DFT results

junction between InAlN (In fraction 0.3125) and InGaN (In fraction 0.375) on In₀.₁₈₇₅Ga₀.₈₁₂₅N(0001) by HSE06+SOC -> CBM of In₀.₃₇₅Ga₀.₆₂₅N relative to In₀.₃₁₂₅Al₀.₆₈₇₅N -0.759 eV, theoretical band gap of In₀.₃₁₂₅Al₀.₆₈₇₅N 2.959 eV, theoretical band gap of In₀.₃₇₅Ga₀.₆₂₅N 1.885 eV
ordered Mg₀.₅Zn₀.₅S₀.₇₅Te₀.₂₅ in No. 156, at 6 GPa by r2SCAN -> wavenumber of the lowest-lying optical phonon at the Brillouin zone centre (negative if imaginary) 29.69 cm-1
TiCoPtZn in No. 216 by GAM (remark: not the ground state) -> formation energy per atom -0.41 eV per atom
cerous oxide in No. 164 by r²SCAN+U -> theoretical minimum vertical gap between the valence and conduction bands 1.33 eV [measured: band gap = 2.4 eV (optical measurement)]
CsPbPSe₄ in No. 62 by r²SCAN+rVV10 shifted to the HSE06 gap -> index of refraction for a-polarized light (589 nm) 2.62, index of refraction along b at a wavelength of 589 nm 2.73, real part of the refractive index for E ∥ c at 589 nm 2.80
Ca₂MgIr₃Si₄ in No. 115 by r2SCAN -> optical reflectivity R at 450 nm 47 %, optical reflectivity R at 550 nm 54 %, optical reflectivity R at 633 nm 67 %, optical reflectivity R at 650 nm 68 %
PtGeS in P213 by r2SCAN -> ⟨V_Bader⟩(Pt) 19.3 Å^3, ⟨V_Bader⟩(Ge) 14.0 Å^3, ⟨V_Bader⟩(S) 18.0 Å^3
ZrRhPtZn in No. 119 by r2SCAN -> C11 239 GPa, C12 165 GPa, C13 162 GPa, C33 274 GPa, C44 86.3 GPa, C66 122 GPa